- K₂PtP₂ in Cmcm, No. 63: r2SCAN, of the electrons alone, at long wavelengths birefringence 1.416, optical refractive index 2.871
- Th₂RhAgPb₂ in P6₃mc, No. 186: DFT (r2SCAN) theoretical Eg^dir 0.22 eV
- ScAuGe in P6₃mc, No. 186: SevenNet-l3i5 (machine-learned potential) average volume per atom 19.1 A^3/atom [experiment: volume = 18.34 Å³/atom (diffraction)]
- iron(III) bromide in R3̄, No. 148: r2SCAN+U+rVV10 spin polarisation of the current along its most favourable direction 0.0 %, maximum altermagnetic spin splitting 0.00 eV, average altermagnetic (AM) splitting of opposite-spin bands 0.000 eV
- Ac₂CuSiH₃ in R3m, No. 160: DFT (r2SCAN) density 7.17 g cm⁻³, energy above the convex hull of competing phases -3 meV/atom, cohesive energy per atom 3.87 eV atom⁻¹, DOS at EF 0.16 per eV per atom
- HgZn₃Se₄ in P3m1, No. 156: GLLB-SC reciprocal of the direction-averaged inverse hole effective mass 0.259 mₑ
- O3-lithium cobalt oxide: DFT (PBEsol) (remark: doubtful) average high-frequency dielectric constant 8.864, directionally averaged long-wavelength refractive index 2.977
- Rb₂Cu₂TiSe₄ in P4₂/mcm, No. 132: DFT (PBE) density 4.59 g cm⁻³, energy above the convex hull of competing phases -148 meV/atom, cohesive energy per atom 3.67 eV atom⁻¹
- hafnium oxide in P4₂/nmc, No. 137: DFT (PBEsol) average high-frequency dielectric constant 5.133, directionally averaged long-wavelength refractive index 2.266 [experiment: HfO2 (phase not stated): electronic permittivity = 4 (from refractive index squared), refractive index = 1.95 (infrared)]
- HgBeBr₄ in P4̄2c, No. 112: HSE06+D3 ΔHf -0.81 eV atom⁻¹
- Li5Sr4Ta7O24 in R3: DFT (r2SCAN) average volume per atom 12.1 A^3/atom
- LuAcS₃ in Pnma, No. 62: DFT (r2SCAN) ΔHf -2.48 eV atom⁻¹
- fcc titanium, at 12 GPa: DFT (LDA) average volume per atom 14.8 A^3/atom [experiment: Ti (P63/mmc) at ambient pressure: volume = 17.64 Å³/atom (diffraction)]
- Na₂CoO₃ in C2/m, No. 12: r2SCAN+U modulus of rigidity 73.6 GPa, elastic modulus (E) 182 GPa
- Sc₂RhSi₂ in Immm, No. 71: DFT (r2SCAN) net magnetic moment μ 0.00 μB/atom
- MgAl2H8 in P-3m1: vdW-DF-cx exfoliation energy per unit area 23.0 meV Å⁻², IP of the freestanding monolayer 7.84 eV, 2D magnetization M2D of a freestanding layer 0 μB per nm², theoretical minimum vertical gap of the isolated monolayer minus its band gap 0.14 eV, theoretical band gap shift of the free-standing single layer relative to the bulk 0.23 eV
- Cr2Se2BrCl in P3m1: r2SCAN+rVV10 net magnetic moment μ 1.00 μB/atom
- HgMoO4 in Pmn21: DFT (r2SCAN) theoretical VBM–CBM gap 3.25 eV
- Nb₂Si₂C₃ in I4/mmm, No. 139: DFT (r2SCAN) lowest optical phonon frequency at Γ (imaginary shown as negative) -76.05 cm^-1
- CdI2-type magnesium iodide in P3̄m1, No. 164, freestanding sheet, 3 layers: rVV10 cleavage energy 0.26 J/m^2
- CeCl₂F₆ in P1̄, No. 2: r2SCAN+rVV10 average volume per atom 15.6 A^3/atom
- MnBe₁₂ in I4/mmm, No. 139: r2SCAN+rVV10 density 2.54 g cm⁻³, energy above the convex hull of competing phases 9 meV/atom, cohesive energy per atom 3.91 eV atom⁻¹, DOS at EF 0.18 per eV per atom [experiment: density = 2.403 g/cm³ (X-ray density)]
- divanadium carbide in P3̄m1, No. 164: DFT (PBEsol) DOS near EF (about ±0.2 eV) 0.526 states/eV per atom
- Al₂AsP in P4̄m2, No. 115, 1 + 1 superlattice: GW (G0W0 from PBE) theoretical VBM–CBM gap 1.94 eV